First-principles data

optB88-vdW run on W2Mo2P5As3 (space group Cm), external pressure of 6 GPa finished: computed band-gap energy = 0.00 eV
r²SCAN run on ScPtZn4 (space group P6/mmm) (remark: metallic, and in good metals electrons carry most of the heat) finished: ratio of bulk to shear moduli (K/G) = 2.31, speed of longitudinal sound waves = 4.53 km s⁻¹, speed of sound (transverse waves) = 2.37 km s⁻¹, average elastic wave velocity v_m = 2.66 km s⁻¹, θ_D = 319 K, minimum lattice thermal conductivity κ_min = 0.84 W/(m K)
r²SCAN+rVV10 run on laitakarite (Bi4Se3) (space group R-3m) finished: vibrational free energy at 50 K = 15 meV atom⁻¹, vibrational free energy at 100 K = 6 meV atom⁻¹, vibrational free energy at 200 K = -27 meV atom⁻¹, vibrational free energy at 298 K = -72 meV atom⁻¹, vibrational free energy at 600 K = -255 meV atom⁻¹, vibrational free energy at 1000 K = -558 meV atom⁻¹
r²SCAN run on SrCaPb2S4 (space group Imma) (remark: doubtful) finished: m_e* = 0.36 m_e
r²SCAN+rVV10 run on bilayer Nb3WSe8 (remark: this method failed a lab check: work of separation) finished: interfacial work of separation = 0.374 J m⁻²
r²SCAN run on lithium dihydrogen phosphite (space group Pna21) finished: mean atoms-in-molecules (AIM) charge on Li = 0.91 e, mean atoms-in-molecules (AIM) charge on H = 0.05 e, mean atoms-in-molecules (AIM) charge on P = 3.66 e, mean atoms-in-molecules (AIM) charge on O = -1.55 e
r²SCAN run on Y2CoCuC (space group P4/mmm) finished: bulk modulus B_0 = 105 GPa
r²SCAN run on BaTiSi3O9 (space group P-6c2) finished: volume per atom = 13.4 Å³ per atom [observed: volume = 13.31 Å³/atom (diffraction)]
r²SCAN run on NaCrAsO (space group Pmma) finished: interband contribution to ε_2 at 0.5 eV = 7.4, interband contribution to ε_2 at 0.75 eV = 7.6, interband contribution to ε_2 at 1 eV = 9.1, interband contribution to ε_2 at 1.25 eV = 7.1, interband contribution to ε_2 at 1.5 eV = 4.9, interband contribution to ε_2 at 2 eV = 6.6
HSE run on LiTlNd2Mo4O16 (space group C2/c), Pb_Tl center (remark: further charges may be stable; 4f levels left out) finished: (+/0) thermodynamic transition level above the valence band edge = 3.02 eV, (+/0) thermodynamic transition level below the conduction band edge = 0.80 eV
r²SCAN run on SrZnTeO5(001) slab (space group C2/c), terminated by half a layer of SrZnO, with 2 O beneath finished: mean surface excess energy per unit area = 1.29 J m⁻², energy of filled surface states above the top of the valence band = 0.30 eV, azimuthally averaged mean surface stress (tensile > 0) = 0.1 N/m
r²SCAN run on Li2CdZrF8 (space group I-4) finished: E_above_hull = 0.0 meV atom⁻¹, cohesive energy per atom = 4.82 eV per atom, ρ_calc = 4.52 g/cc
r²SCAN+U run on NaBiNiO4 (space group Imma) finished: E_above_hull = 24 meV atom⁻¹, ρ_calc = 6.38 g/cc, formation energy per atom including spin-orbit coupling = -1.239 eV per atom
r²SCAN run on MnPt4CuGa2 (space group P4/mmm) finished: bandgap calculated with spin–orbit coupling (SOC) = 0.00 eV
r²SCAN run on BiPdSbO6 (space group P312), temperature: 300 K finished: phonon thermal conductivity along the a axis = 7.7 W/(m K), LTC along the b-axis = 7.7 W/(m K), lattice thermal conductivity along the c axis = 5.9 W/(m K)
r²SCAN + SOC run on scheelite-type silver pertechnetate finished: S (undoped, 900 K) = -627 uV/K